DFT results

C34H30O8 in P-1 by r2SCAN => electronic band gap at the r2SCAN level without SOC 2.32 eV
Ba$_{2}$OTe in P4/nmm by r2SCAN => electronic band gap at the r2SCAN level without SOC 2.15 eV [observed: optical gap 3.0 eV (approximate value)]
zinc-blende CuCl in F-43m by r2SCAN => electronic band gap at the r2SCAN level without SOC 0.97 eV [observed: band gap 3.4 eV (4 K)]
NaLiCO$_{3}$ in P-6 by r2SCAN => electronic band gap at the r2SCAN level without SOC 5.27 eV
Li$_{2}$CuTaS$_{4}$ in Pmn2$_{1}$ by r2SCAN => electronic band gap at the r2SCAN level without SOC 1.91 eV
Li2MgZnCl6 in R3 by r2SCAN => electronic band gap at the r2SCAN level without SOC 4.86 eV
Pb$_{2}$VO$_{2}$(SeO$_{3}$)$_{2}$Cl in P2$_{1}$ by r2SCAN => electronic band gap at the r2SCAN level without SOC 1.60 eV [observed: Pb2VO2(SeO3)2Cl (monoclinic): band gap 2.41 eV]
Tl$_{2}$SnF$_{4}$ in P2$_{1}$/m by r2SCAN => electronic band gap at the r2SCAN level without SOC 2.64 eV
K$_{2}$GaF$_{5}$ in C2/m by r2SCAN => electronic band gap at the r2SCAN level without SOC 6.89 eV
Rb$_{4}$P$_{2}$O$_{7}$ in P6$_{3}$/mmc by r2SCAN => electronic band gap at the r2SCAN level without SOC 4.37 eV
KCN in Pmmn by r2SCAN => electronic band gap at the r2SCAN level without SOC 5.68 eV
(H$_{3}$O)HSO$_{4}$ in P2$_{1}$/c by r2SCAN => electronic band gap at the r2SCAN level without SOC 6.64 eV
TlAlThS$_{4}$ in P2$_{1}$/m by r2SCAN => electronic band gap at the r2SCAN level without SOC 2.63 eV
Cs$_{2}$LiLuBi$_{2}$ in Ibam by r2SCAN => electronic band gap at the r2SCAN level without SOC 1.35 eV
CaBeTeO$_{5}$ in C2/c by r2SCAN => electronic band gap at the r2SCAN level without SOC 3.44 eV
Tl$_{2}$CdInCl$_{5}$ in Immm by r2SCAN => electronic band gap at the r2SCAN level without SOC 3.34 eV
C$_{13}$H$_{14}$N$_{2}$O$_{6}$ in P1 by r2SCAN => electronic band gap at the r2SCAN level without SOC 1.74 eV
KPdPS$_{4}$ in I4/mcm by r2SCAN => electronic band gap at the r2SCAN level without SOC 1.53 eV
C$_{21}$H$_{15}$ClO$_{2}$S in P-1 by r2SCAN => electronic band gap at the r2SCAN level without SOC 2.59 eV
ordered GaTe$_{0.25}$Se$_{0.75}$ in P6$_{3}$mc by r2SCAN => electronic band gap at the r2SCAN level without SOC 1.07 eV
LiAuF6 in R-3 by r2SCAN => electronic band gap at the r2SCAN level without SOC 2.64 eV
Cs$_{3}$LaF$_{6}$ in C2/m by r2SCAN => electronic band gap at the r2SCAN level without SOC 6.55 eV
LiZrPdTl in F-43m by r2SCAN => electronic band gap at the r2SCAN level without SOC 0.62 eV
Ba$_{9}$Y$_{2}$Si$_{6}$O$_{24}$ in R-3 by r2SCAN => electronic band gap at the r2SCAN level without SOC 5.32 eV